DFT results

| formula | symmetry | system | measured | method | remark | result |
|---|---|---|---|---|---|---|
| Cr2VNb2N5 (chromium vanadium niobium nitride) | P-1 | C2/m order | - | PBEsol+DMFT | - | largest paramagnetic-state d-shell local moment at long times 2.633 Bohr magnetons; largest instantaneous d-shell magnetic moment 2.902 Bohr magnetons |
| rock-salt scandium(III) nitride | - | - | band gap = 1.2 eV (rock salt, ARPES) | HSE06, without spin-orbit coupling | - | calculated bandgap of the PV cell absorber 0.92 eV |
| BaAg2GeSeS3 | P1 | - | - | r2SCAN+rVV10 | - | elastic shear modulus 18.4 GPa; Young's modulus 48.7 GPa; Poisson's ratio ν 0.32; density 5.18 g/cm^3; bulk modulus of elasticity 41.8 GPa; elastic anisotropy (universal index) 0.62 |
| intermetallic Ta4NiAl (111) surface | P4/mcc | no spin | - | r2SCAN | - | work function φ 4.2 eV |
| K2CoBr4 (potassium cobalt bromide) | P21/m | - | - | HSE06 | - | max abs(m) in Co atomic spheres 2.60 Bohr magnetons |
| Sc5SiSe5 | C2/m | - | - | r2SCAN with the coupling to phonons | - | γ (r2SCAN) 6.98 mJ/(mol K²) |
| Cr2AlC (0001) [P63/mmc]/Si3N4 (0001) [P63/m] interface | - | - | - | r2SCAN+rVV10 | this method failed a lab check: work of separation | ideal work of separation (W_sep) 4.11 J/m^2 |
| BiSc3O6 (bismuth scandium oxide) | Pbcm | - | - | r2SCAN+rVV10 | - | E_form -3.2 eV atom⁻¹ |
| C18H14Cl2OTi | P-1 | - | - | r2SCAN+rVV10 | - | m*_DOS (electrons) 20 mₑ; effective density of states in the conduction band at 300 K 2.3e+21 cm^-3; energy distance from the lowest conduction band to the next 0.00 eV; hole effective mass m_p* 16 mₑ; valence-band density-of-states effective mass 9.0 mₑ; effective density of states in the valence band at 300 K 6.8e+20 cm^-3 |
| Sr2GaGeP | P21/m | - | - | r2SCAN+rVV10 | - | elastic constant C11 65.3 GPa; elastic constant C12 19.9 GPa; elastic constant C13 26.6 GPa; elastic constant C22 107 GPa; elastic constant C23 19.4 GPa; elastic constant C33 65.0 GPa |
| BaPdTe (barium palladium telluride) | I41md | holes | - | r2SCAN with spin–orbit coupling | The undoped crystal's own electrons and holes change the coefficient by 10 μV/K or more up to 10¹⁸ per cm³ at 600 K and up to 10¹⁹ at 900 K, and the second set's often at heavier doping and lower temperature too. Those values hang on the gap, and on giving electrons and holes the same relaxation time. r2SCAN usually makes a gap too narrow. HSE06 gives these bands a gap of 1.08 eV | S at carrier concentration 1e+18 cm⁻³ and T = 900 K 189 μV K⁻¹; S at carrier concentration 1e+19 cm⁻³ and T = 900 K 364 μV K⁻¹; S at carrier concentration 1e+20 cm⁻³ and T = 900 K 306 μV K⁻¹; S at carrier concentration 1e+21 cm⁻³ and T = 900 K 128 μV K⁻¹ |
| α-elemental sulfur | Fddd | - | cohesive energy = 279 kJ/mol (atomization enthalpy at 298 K), density = 2.07 g/cm³ (S8 molecular solid, 298 K) | r2SCAN+rVV10 | - | energy above hull (E_hull) 0.0 meV/atom; E_coh 3.08 eV atom⁻¹; density 2.12 g/cm^3 |
| chalcopyrite lithium indium ditelluride | - | holes | - | HSE06 with spin–orbit coupling | - | peak thermoelectric power factor per relaxation time at 300 K 6.5 ×10¹⁰ W/(m K² s); peak thermoelectric power factor per relaxation time at 600 K 19 ×10¹⁰ W/(m K² s); peak thermoelectric power factor per relaxation time at 900 K 35 ×10¹⁰ W/(m K² s) |
| Zr4CuP | P4/mcc | (001) surface, ending in half a plane of CuP over 4 Zr | - | r2SCAN | - | isotropic surface stress f (tensile positive) 1.3 N/m |
| PtS | P42/mmc | - | volume = 18.36 Å³/atom (diffraction) | PBEsol | - | volume per atom 18 Å³ per atom |
| HfTiTe4 | C2/m | - | - | OFR2 | doubtful: it includes the strain energy of another functional's geometry | E_form -0.8 eV atom⁻¹ |
| CdPbSeTe | P3m1 | - | - | LDA | - | hole effective mass (harmonic mean over directions) 0.511 mₑ |
| YCoHfN3 | Cm | - | - | r2SCAN | - | density 7.39 g/cm^3; formation energy ΔE_cp relative to the most competing phases 165 meV/atom; E_coh 6.16 eV atom⁻¹ |
| Mg4PtCu | I422 | - | - | r2SCAN | metallic, and in good metals electrons carry most of the heat | electronic contribution to the thermal conductivity at 300 K (Wiedemann–Franz law) 95 W/m·K; K/μ 2.36; longitudinal elastic wave velocity (v_l) 4.59 km/s; shear sound velocity 2.39 km/s; mean sound velocity v_m 2.67 km/s; Debye temperature 302 K; κ_min 0.75 W/m·K |
| intermetallic Hf2In | P63/mmc | - | - | r2SCAN | - | Hf 5d orbital occupancy per atom 3.1; mean energy of the filled hafnium 5d states measured from the Fermi level -1.56 eV; In 5s orbital occupancy per atom 1.1; mean energy of the filled indium 5s states measured from the Fermi level -6.30 eV; In 5p orbital occupancy per atom 2.5; mean energy of the filled indium 5p states measured from the Fermi level -2.51 eV |
| pyrite-type ruthenia | - | Ag dopant on a Ru site, 1 in 8 | - | PBEsol | - | density of states within about 0.4 eV of the Fermi energy 0.563 states/eV per atom |
| ordered ZnS0.5Se0.25Te0.25 | I-4 | - | - | r2SCAN | - | volume per atom 22 Å³ per atom |
| Tl3Bi2PuTe6 (thallium bismuth plutonium telluride) | C2/m | - | - | r2SCAN+rVV10 shifted to the HSE06 gap | - | calculated absorption onset relative to the band gap 0.49 eV; photon energy at which the direct absorption coefficient reaches 10 μm⁻¹ 2.04 eV; absorption coefficient at 589 nm from direct transitions 11 per μm; maximum theoretical PV efficiency for a 0.5-micrometer-thick absorber (direct absorption only) 20.9 % |
| Sr2CuN2 (strontium copper nitride) | I4/mmm | (110) face | - | r2SCAN | - | specific surface energy 0.6 J/m^2 |